| compound | symmetry | system | theory | remark | result | lab value |
|---|---|---|---|---|---|---|
| CaNiSrZn | R3m | - | r2SCAN+rVV10 | - | visible light transmittance of a 10 nm film 43 %; spectral width of the hyperbolic regime 0.00 eV; mean imaginary dielectric constant ε₂ due to interband transitions at wavelengths of 800 to 2500 nm 26 | - |
| Nb<sub>3</sub>O<sub>6</sub>Sn | P6<sub>3</sub>/mcm | - | r2SCAN meta-GGA | - | interband imaginary permittivity ε″ at 0.5 eV 0.96; interband imaginary permittivity ε″ at 0.75 eV 0.86; interband imaginary permittivity ε″ at 1 eV 0.77; interband imaginary permittivity ε″ at 1.25 eV 0.50; interband imaginary permittivity ε″ at 1.5 eV 0.05; interband imaginary permittivity ε″ at 2 eV 2.2 | - |
| B<sub>32</sub>F<sub>3</sub>Mg<sub>8</sub>Sc<sub>24</sub> | P3m1 | - | r2SCAN meta-GGA | the magnetic order is undecided | magnetic moment 0.05 μB per atom | - |
| CdPbTe<sub>2</sub> | P3m1 | - | rVV10 | - | lowest zone-center optical phonon frequency (negative if imaginary) 10.20 cm-1 | - |
| YSnF7 | P21/c | - | r2SCAN meta-GGA | - | rms displacement of F along the a axis at 298 K 0.120 Å; rms displacement of F along the b axis at 298 K 0.124 Å; rms displacement of F along c at 298 K 0.119 Å | - |
| Ba<sub>2</sub>SrZn<sub>2</sub> | P-3m1 | - | r2SCAN meta-GGA | - | ρ<sub>ab</sub> (phonon-limited, 300 K) 122.5 micro-ohm cm; phonon contribution to the c-axis resistivity at 300 K 74.22 micro-ohm cm; e-ph coupling constant 0.753; average distance an electron travels between collisions at 300 K 2.385 nm | - |
| BFe<sub>2</sub>O<sub>12</sub>P<sub>3</sub>(0001) surface | P6<sub>3</sub>/m | outermost layer Fe, subsurface 3 O | r2SCAN+U | - | empty surface state depth below E<sub>C</sub> 1.75 eV; mean in-plane tensile surface stress -0.6 N/m | - |
| C9H14Cl6N2O4 | P21 | - | r2SCAN+rVV10 | - | mean atomic volume 11.5 Å3/atom | volume 12.39 Å³/atom (293 K, diffraction) |
| MnO<sub>4</sub>V | Pc | - | r2SCAN+SOC | - | V orbital magnetic moment (spin quantization axis along b) -0.004 μB | - |
| triclinic rubidium niobate | - | at 300 K | r2SCAN meta-GGA | - | frequency at 50% cumulative lattice thermal conductivity 84 cm-1; frequency at 90% cumulative lattice thermal conductivity 572 cm-1 | - |
| calcium metaniobate | C2/m | - | r2SCAN meta-GGA | - | strongest infrared line wavenumber 515 cm-1; infrared intensity I<sub>IR</sub> of the strongest IR-active phonon 2905 km/mol; total intensity of the IR-active modes 10493 km/mol; highest infrared-active longitudinal optical mode frequency 898 cm-1 | - |
| GeKSe<sub>3</sub>V | P2<sub>1</sub>/m | - | r2SCAN+SOC | - | spin magnetization 0.16 T | - |
| polonium(IV) oxide | Fm-3m | Nb incorporated on the Po sublattice | HSE06 hybrid DFT | - | donor level (+/0) above E<sub>v</sub> 2.58 eV; donor level (+/0) below E<sub>c</sub> 0.00 eV | - |
| CuGe<sub>2</sub>LaZn | I-4m2 | - | r2SCAN meta-GGA | - | ħω_p (intraband, unscreened) 3.70 eV; energy of the lowest-lying plasmon 14.54 eV; solar absorptance at zero transmittance 45 %; visible light transmittance of a 10 nm film 21 %; spectral width of the hyperbolic regime 0.00 eV; mean imaginary dielectric constant ε₂ due to interband transitions at wavelengths of 800 to 2500 nm 27 | - |
| nickel(II) metavanadate | P-31m | - | r2SCAN+U | - | size of the V NMR quadrupolar coupling C<sub>Q</sub> 0.693 MHz; position of the highest-frequency peak in the vanadium NQR spectrum 0.149 MHz; EFG tensor eigenvalue V<sub>zz</sub> for O 3.14 ×10²¹ V/m²; asymmetry parameter η of the O EFG tensor 0.45; size of the O NMR quadrupolar coupling C<sub>Q</sub> 1.94 MHz; position of the highest-frequency peak in the oxygen NQR spectrum 0.561 MHz | - |
| Hf<sub>5</sub>PdZn<sub>4</sub> | P4/mmm | - | r2SCAN meta-GGA | - | mean atomic volume 17.7 Å3/atom | - |